First-principles data

wurtzite ZnS (space group P63mc), +1.5% biaxial strain in the (0001) plane / DFT-PBEsol / B0: 73 GPa; vs experimental value: unstrained ZnS (P63mc): bulk modulus 76 GPa (single crystal)
ReLaRa2O6 (space group Ima2) / DFT-HSE06 (remark: the magnetic order is undecided) / highest magnetic moment on any atom: 0.44 μ_B / net magnetization: 0.00 T